First-principles data

Al2PtNi5 [Pbam]
functional: r2SCAN
magnetization: 0.22 T
spin polarisation P(EF): -59 %

perovskite SrTaO2N [I4/mcm]
functional: r2SCAN+SOC
remark: The undoped crystal's own electrons and holes change the coefficient by 10 μV/K or more up to 10¹⁸ per cm³ at 900 K, and the second set's often at heavier doping and lower temperature too. Those values hang on the gap, and on giving electrons and holes the same relaxation time. r2SCAN usually makes a gap too narrow. HSE06 gives these bands a gap of 1.94 eV
intrinsic carrier concentration at 600 K: 1.3e+15 cm^-3
intrinsic carrier concentration at 900 K: 1.1e+17 cm^-3

ZrSn2S4Se2 [P3m1]
functional: HSE06+D3(BJ)
formation enthalpy: -0.93 eV per atom

Np2CrRb2S6 [C2/m]
functional: r2SCAN+rVV10
magnetic moment per atom: 0.91 μB/atom

AuRuLa4 [C2/c]
functional: r2SCAN
μ_Ru: 0.04 μB

Rh2Ta [I4_1/amd]
functional: r2SCAN
Fermi-level DOS projected onto Ta 5d orbitals (per eV per Ta atom): 0.40
Fermi-level DOS projected onto Rh 4d orbitals (per eV per Rh atom): 0.41

SiAs2Te4 [R-3m], conduction electrons
functional: r2SCAN+SOC
remark: The undoped crystal's own electrons and holes change the coefficient by 10 μV/K or more up to 10²⁰ per cm³ at 300 K, up to 10²⁰ at 600 K and up to 10²¹ at 900 K, and the second set's often at heavier doping and lower temperature too. Those values hang on the overlap, and on giving electrons and holes the same relaxation time. r2SCAN can close a real gap. HSE06 gives these bands a gap of 0.02 eV
Seebeck coefficient at 900 K and a carrier concentration of 1e+18 cm⁻³: -22 uV/K
Seebeck coefficient at 900 K and a carrier concentration of 1e+19 cm⁻³: -26 uV/K
Seebeck coefficient at 900 K and a carrier concentration of 1e+20 cm⁻³: -61 uV/K
Seebeck coefficient at 900 K and a carrier concentration of 1e+21 cm⁻³: -130 uV/K

AlIn7P8 [F-43m], conduction electrons
functional: PBEsol on HSE06 bands
maximum phonon energy: 50 meV

InPt2Ho [P6_3/mmc]
functional: r2SCAN
5p orbital population per In atom (occupied states): 2.1
occupied In 5p band centre relative to EF: -3.57 eV

IrFrCl6 [R-3m]
functional: r2SCAN+rVV10
worst-axis ρ0λ: 185 ×10⁻¹⁶ Ω m²
transport spin polarization Pt: -100 %

PtFeTa2 [P4/mmm]
functional: r2SCAN
mean Fe spin magnetic moment including the spin polarization it induces: 1.15 μB

BaLa [P-6m2]
functional: LDA
wavenumber of the lowest-lying optical phonon at the Brillouin zone centre (negative if imaginary): 37.64 cm⁻¹

SnAgYCl6 [P-31c]
functional: r2SCAN+rVV10
formation enthalpy: -1.72 eV per atom

IrCuO4 [I4_1md]
functional: r2SCAN
magnetic moment per atom: 0.00 μB/atom

ZnNa2GeBr6 [R3]
functional: r2SCAN+SOC
energy separation of the spin-split valence bands: 3 meV
spin splitting of the conduction band: 0.00 meV

NiAs-type AlAs [P6_3/mmc]
functional: r2SCAN
V/N: 18.1 Å³ per atom
experiment: AlAs (F-43m): volume 22.67 Å³/atom (diffraction)

MgBaSi [Pnma], neutral vacant magnesium site, 24 atoms per supercell, pure elements as reference
functional: r2SCAN-L
remark: doubtful: it includes the strain energy of another functional's geometry
formation energy: 1.55 eV

(010) Co2Y3Ge4 surface [C2/m], terminated by Co2Y3Ge4 over Co2Y3Ge4
functional: r2SCAN
specific surface energy: 1.46 J m-2

In2Au3Ag2 [C2/m]
functional: r2SCAN
abs. cross section per particle volume (small sphere in water, 400–700 nm): 16 μm²/μm³
abs. cross section per particle volume (small sphere in water, 700–1350 nm): 2.3 μm²/μm³

V4GeC2As [P-6m2]
functional: r2SCAN
wavelength of the dip in R(λ): 420 nm
reflectance R(λ_dip): 38 %

LaRuGaN [P4/nmm]
functional: PBEsol
calculated electronic band gap: 0.00 eV

Ti3S2Se4 [P3m1]
functional: optB88-vdW
V/N: 21.7 Å³ per atom

minium (Pb3O4), evaluated at temperature T = 300 K
functional: r2SCAN
phonon frequency at which cumulative κ_lat reaches 50% of the total: 28 cm⁻¹
phonon frequency at which cumulative κ_lat reaches 90% of the total: 204 cm⁻¹

SbBO3 [Cc]
functional: r2SCAN+rVV10
C46: 2.5 GPa

MnLaSbO [P4/nmm], evaluated at temperature T = 600 K
functional: r2SCAN
phonon thermal conductivity: 3.0 W m-1 K-1
isotopically pure lattice thermal conductivity: 3.0 W m-1 K-1
phonon thermal conductivity for a grain size of 100 nm: 2.2 W m-1 K-1
thermal diffusivity of the lattice: 1.6 mm²/s
volumetric specific heat at constant volume: 1.87 MJ/(m³ K)
anharmonic phonon linewidth as a percentage of phonon frequency (weighted by heat capacity): 3.3

Ti6CoNi2Pd3 [Cmmm]
functional: r2SCAN+rVV10
N(E) within ~0.4 eV of EF: 1.156 states/eV per atom

Ga7In6 [R-3m]
functional: r2SCAN
imaginary part of the dielectric constant due to interband transitions at 0.5 eV: 239
imaginary part of the dielectric constant due to interband transitions at 0.75 eV: 164
imaginary part of the dielectric constant due to interband transitions at 1 eV: 93
imaginary part of the dielectric constant due to interband transitions at 1.25 eV: 55
imaginary part of the dielectric constant due to interband transitions at 1.5 eV: 35
imaginary part of the dielectric constant due to interband transitions at 2 eV: 14

La5Si2P2 [Cmce]
functional: r2SCAN+rVV10
DOS at the Fermi level: 0.84 per eV per atom

SrCaGa4 [Immm]
functional: r2SCAN
abs. cross section per particle volume (small sphere in water, 400–700 nm): 15 μm²/μm³
abs. cross section per particle volume (small sphere in water, 700–1350 nm): 5.8 μm²/μm³

macedonite (TiPbO3), iron interstitial defect
functional: r2SCAN with HSE06 band edges
remark: further charges may be stable
number of unpaired electrons (q = +4): 4
number of unpaired electrons (q = +3): 3
number of unpaired electrons (q = +2): 2
number of unpaired electrons (q = +1): 1
number of unpaired electrons (q = 0): 0.00

Ba3PbTe4 [Pmmm]
functional: r2SCAN+rVV10
mean atoms-in-molecules (AIM) basin volume for Ba: 29.2 Å3
mean atoms-in-molecules (AIM) basin volume for Pb: 30.4 Å3
mean atoms-in-molecules (AIM) basin volume for Te: 52.5 Å3

Au2Y6S [P2_1/c]
functional: r2SCAN
Fermi-level DOS projected onto Y 4d orbitals (per eV per Y atom): 0.88
Fermi-level DOS projected onto Au 5d orbitals (per eV per Au atom): 0.061
Fermi-level DOS projected onto S 3p orbitals (per eV per S atom): 0.036